Calculated properties

rhombohedral cadmium monoxide (space group #160), CB electrons
functional: HSE06 + SOC
highest power factor over relaxation time (300 K): 1.6 ×10¹⁰ W/(m K² s)
highest power factor over relaxation time (600 K): 4.4 ×10¹⁰ W/(m K² s)
highest power factor over relaxation time (900 K): 8.0 ×10¹⁰ W/(m K² s)

tetragonal La2CoAuC (space group #123)
functional: HSE06 hybrid DFT
formation energy: -0.3 eV per atom

tetragonal La2ReO5 (space group #87), free holes
functional: r2SCAN + SOC
remark: The undoped crystal's own electrons and holes change the coefficient by 10 μV/K or more up to 10¹⁹ per cm³ at 900 K, and the second set's often at heavier doping and lower temperature too. Those values hang on the gap, and on giving electrons and holes the same relaxation time. r2SCAN usually makes a gap too narrow. HSE06 gives these bands a gap of 1.98 eV
Seebeck coefficient at 300 K (doping 1e+18 per cm³): 753 μV/K
Seebeck coefficient at 300 K (doping 1e+19 per cm³): 554 μV/K
Seebeck coefficient at 300 K (doping 1e+20 per cm³): 355 μV/K
Seebeck coefficient at 300 K (doping 1e+21 per cm³): 148 μV/K

Zr5Ga2Ge (space group I4/mcm)
functional: r2SCAN meta-GGA
states at the Fermi level per eV per atom of its element (Zr 4d): 0.92
states at the Fermi level per eV per atom of its element (Ga 4s): 0.019
states at the Fermi level per eV per atom of its element (Ga 4p): 0.18
states at the Fermi level per eV per atom of its element (Ge 4s): 0.011
states at the Fermi level per eV per atom of its element (Ge 4p): 0.087

orthorhombic Y3Pt3Al (space group #63)
functional: r2SCAN meta-GGA
formation energy: -1.2 eV per atom

rhombohedral Mn3GaVSe8 (space group #160)
functional: r2SCAN meta-GGA
mean phonon frequency (Mn): 185 cm-1
mean phonon frequency (Ga): 163 cm-1
mean phonon frequency (V): 167 cm-1
mean phonon frequency (Se): 133 cm-1

MgS (space group F-43m)
functional: DFT (PBEsol)
mean electronic relative permittivity: 4.144
long-wavelength refractive index (mean over directions): 2.036
birefringence (extraordinary less ordinary index): 0.000
observed: MgS (Fm-3m): refractive index = 2.271 (at 589 nm, 298 K); MgS (rock-salt, Fm-3m): electronic permittivity = 5.11

tetragonal Mg2SnSiP4 (space group #82), Si 2p3/2 core-level photoemission
functional: HSE06 hybrid DFT
binding energy from the valence band top: 99.42 eV

orthorhombic Tl2SnO3 (space group #62)
functional: r2SCAN + SOC
undoped Seebeck coefficient (900 K): -351 μV/K

Ag5In (space group C2/m)
functional: r2SCAN meta-GGA
unscreened plasma energy of free electrons: 8.14 eV
least unscreened plasma energy over polarisations: 7.95 eV
plasmonic quality −ε1/ε2 at 633 nm: 2.8
sunlight absorbed by an opaque piece: 16 %
daylight through a 10 nm film: 42 %
width of hyperbolic range: 0.00 eV

orthorhombic Li4Ba2SrP4 (space group #71)
functional: r2SCAN meta-GGA
nearest neighbours (P–P): 2.28 Å
nearest neighbours (Li–Li): 2.66 Å
nearest neighbours (Li–P): 2.71 Å
nearest neighbours (Sr–P): 3.13 Å
nearest neighbours (Li–Ba): 3.16 Å

cubic KGaSn7 (space group #215)
functional: r2SCAN+rVV10
formation energy: 0.0 eV per atom

Mn4Al11 (space group P-1), dilute Ta solute
functional: r2SCAN meta-GGA
remark: it replaces Mn
heat of solution at saturation: 1.23 eV
change of volume: 16.4 Å³ per solute atom

tetragonal ScRh2Al (space group #123)
functional: r2SCAN meta-GGA
mean interband ε2 from 800 to 2500 nm: 40

rhombohedral V3Mo2 (space group #166), +1.5% uniaxial strain along [11-20]
functional: PET-OMat-S (machine-learned potential)
energy relative to the unstrained cell: 0.998 meV/atom
uniaxial stress, positive in tension: 1.435 GPa

monoclinic Ca4BiO(BO3)3 (space group #8)
functional: r2SCAN+rVV10
formation energy: -2.9 eV per atom

monoclinic Sr3Ga2As4 (space group #15), CB electrons
functional: r2SCAN + SOC
remark: The undoped crystal's own electrons and holes change the coefficient by 10 μV/K or more up to 10¹⁸ per cm³ at 900 K, and the second set's often at heavier doping and lower temperature too. Those values hang on the gap, and on giving electrons and holes the same relaxation time. r2SCAN usually makes a gap too narrow. HSE06 gives these bands a gap of 1.31 eV
Seebeck coefficient at 300 K (doping 1e+18 per cm³): -435 μV/K
Seebeck coefficient at 300 K (doping 1e+19 per cm³): -244 μV/K
Seebeck coefficient at 300 K (doping 1e+20 per cm³): -106 μV/K
Seebeck coefficient at 300 K (doping 1e+21 per cm³): -63 μV/K

monoclinic Ag2Zn (space group #15)
functional: r2SCAN meta-GGA
volume: 16 Å³ per atom

orthorhombic Ba2CaS3 (space group #71)
functional: r2SCAN+rVV10
elastic constant (C44): 21.2 GPa
elastic constant (C55): 45.7 GPa
elastic constant (C66): 21.2 GPa

hexagonal HfTi2O5 (space group #194)
functional: r2SCAN+U
density: 5.97 g/cm³
energy above competing phases: 237 meV/atom

orthorhombic Nb6Si5 (space group #72)
functional: r2SCAN meta-GGA
formation energy: -0.6 eV per atom

Zr4InGaC2 (space group P-6m2)
functional: r2SCAN meta-GGA
electrons per atom (filled shells, Zr 4d): 2.9
band centre from the Fermi level (filled shells, Zr 4d): -2.34 eV
electrons per atom (filled shells, In 5s): 1.2
band centre from the Fermi level (filled shells, In 5s): -5.14 eV
electrons per atom (filled shells, In 5p): 2.2
band centre from the Fermi level (filled shells, In 5p): -2.16 eV

orthorhombic Ag2PbSiS4 (space group #23)
functional: r2SCAN meta-GGA
electron density of states mass: 2.8 m_e
effective density of conduction states at 300 K: 1.2e+20 per cm³
distance to the next conduction band: 0.31 eV
hole mass: 0.42 m_e
hole density of states mass: 0.45 m_e
effective density of valence states at 300 K: 7.6e+18 per cm³

trigonal RbLiThCl6 (space group #163)
functional: r2SCAN+rVV10
nearest neighbours (Li–Cl): 2.59 Å
nearest neighbours (Th–Cl): 2.69 Å
nearest neighbours (Rb–Cl): 3.24 Å

cubic Y3FeSn (space group #221)
functional: PBEsol+SOC
density of states within about 0.2 eV of the Fermi level: 0.803 states/eV per atom

monoclinic EuGa2Br8 (space group #12)
functional: r2SCAN+rVV10
quadrupole coupling size (Ga): 15.2 MHz
highest NQR line (Ga): 7.66 MHz

Zn4Ga5Al2 (space group C2/m)
functional: r2SCAN meta-GGA
electrons per atom (filled shells, Al 3p): 2.5
band centre from the Fermi level (filled shells, Al 3p): -4.29 eV

orthorhombic ZnBeTe2 (space group #31), CB electrons
functional: HSE06 + SOC
highest power factor over relaxation time (with a coefficient of at least 100 microvolt per K, 300 K): 8.9 ×10¹⁰ W/(m K² s)
highest power factor over relaxation time (with a coefficient of at least 100 microvolt per K, 600 K): 43 ×10¹⁰ W/(m K² s)

orthorhombic Y2Rh2Sb (space group #71)
functional: PET-OMat-S (machine-learned potential)
volume: 21 Å³ per atom

Ca3Rh2As4 (space group C2/m)
functional: r2SCAN meta-GGA
remark: metallic, and in good metals electrons carry most of the heat
bulk over shear modulus: 2.98
longitudinal sound speed: 4.06 km/s
transverse sound speed: 1.95 km/s
mean sound speed: 2.20 km/s
Debye temperature: 238 K
minimum lattice thermal conductivity: 0.59 W/(m K)

trigonal ordered CdTe0.8Se0.2 (space group #156)
functional: HSE06+D3
calculated band gap: 1.2 eV
observed: CdTe0.8Se0.2 (alloy, F-43m): band gap = 1.43 eV (photoluminescence)

monoclinic Zn3PBr2F (space group #6)
functional: r2SCAN+rVV10 shifted to the HSE06 gap
onset of direct absorption at 1 per μm: 3.34 eV
calculated onset above band gap: 0.54 eV
onset of direct absorption at 10 per μm: 4.31 eV
direct absorption at 589 nm: 0.00 per μm
efficiency of an ideal solar cell 0.5 μm thick by direct absorption: 3.9 %